HSE06 run on LaKTe2 (space group R-3m) finished: calculated Eg^dir = 2.85 eV
r2SCAN+rVV10 run on Al2NP (space group R3m) finished: E_f = -0.85 eV atom⁻¹
r2SCAN+rVV10 run on Au2BaSe2 (space group C2) finished: volume per atom = 28.4 Å³/atom
PBEsol run on hcp Li (space group P63/mmc) finished: volume per atom = 20.2 Å³/atom; vs experiment: volume = 21.34 Å³/atom (78 K, diffraction)
HSE06 run on RbCsO (space group Pnma) finished: calculated energy gap = 2.61 eV
the Bethe-Salpeter equation (on r2SCAN's bands) run on ordered K0.5Li0.5Br (space group Cmcm) finished: total oscillator strength of the first bright excitonic transition = 2.65 per nm³, exciton singlet–triplet splitting = 173.2 meV, oscillator strength of the first bright exciton along its strongest polarization direction = 8.0 per nm³, S1 exciton binding energy (BSE) = 0.885 eV, energy of the first bright exciton relative to the lowest singlet exciton = 0.000 meV, energy of the first non-dark singlet exciton relative to the lowest singlet = 0.000 meV
GFN1-xTB (tight binding) run on β-Si3N4 (space group P63/m), -0.5% biaxial strain in the (10-10) plane finished: volume per atom = 11.3 Å³/atom; vs experiment: unstrained Si3N4 (P63/m): volume = 10.40 Å³/atom (295 K, diffraction)
HSE06@PBE run on KO3Br (space group R3m) finished: calculated energy gap = 4.86 eV
r2SCAN+D3(BJ) run on ZrTiP2Cl2 (space group Pm), sheet, 3 layers finished: avg. NN distance rNN = 2.481 angstrom, thickness excluding van der Waals radii = 15.04 angstrom, average interlayer spacing = 6.005 angstrom
PBEsol run on InCuAu (space group F-43m) (remark: without LO-TO splitting) finished: maximum zone-center phonon frequency (no LO-TO splitting) = 159 cm^-1
rigid-ion Morse (force field) run on periclase (magnesium monoxide), +1.12% shear strain between [001] and [110] finished: strain energy per atom = 0.392 meV/atom, shearing stress = 1.177 GPa
r2SCAN+rVV10 run on Th2NaTe6 (space group Immm) finished: theoretical density = 6.83 g/cc, decomposition energy (negative if stable) = -10 meV/atom, crystal binding energy relative to isolated atoms = 4.45 eV atom⁻¹, DOS at the Fermi level = 0.09 per eV per atom
r2SCAN run on CoNi2Ge (space group I4/mmm) finished: volume per atom = 11.3 Å³/atom
r2SCAN run on Hg2Cs (space group Imma) finished: E_f = -0.29 eV atom⁻¹
AM05 run on LiInO2 (space group I41/amd), +2.4% biaxial strain in the (001) plane finished: volume per atom = 11.4 Å³/atom
HSE06 run on Ba2BeBiN (space group P42/m) finished: calculated Eg^dir = 0.65 eV